Q: What does r2SCAN+rVV10 give for tetragonal CdSnAs2(110) on a cubic Cs2TeCl6(110) substrate?
A: The work of separation is 0.218 J/m², the shortest distance across is 2.42 Å and the interface dipole is 0.408 eV.

In the lab, BiI3 (R-3) shows a refractive index of 3.13 (single crystal, at 1000 nm), an electronic permittivity of 7.1 (in the basal plane) and a size of the birefringence of 0.22 (single crystal, at 1200 nm, 295 K, uniaxial negative).
Task: estimate the r2SCAN+rVV10 shifted to the HSE06 gap result for rhombohedral BiI3.
Answer: refractive index at long wavelengths 2.63, electronic permittivity 6.90, refractive index at 589 nm 2.94, birefringence at long wavelengths 0.045, birefringence at 589 nm 0.087 and Abbe number 6.1

Q: What does r2SCAN+rVV10 give for cubic Al(110) on an orthorhombic LaOS(110) substrate, fit 2 (remark: this method failed a lab check: work of separation)?
A: The work of separation is 1.15 J/m².

Task: estimate the r2SCAN meta-GGA result for Au3Ca2Ga2 in Cmcm, no. 63.
Answer: states at the Fermi level 0.35 per eV per atom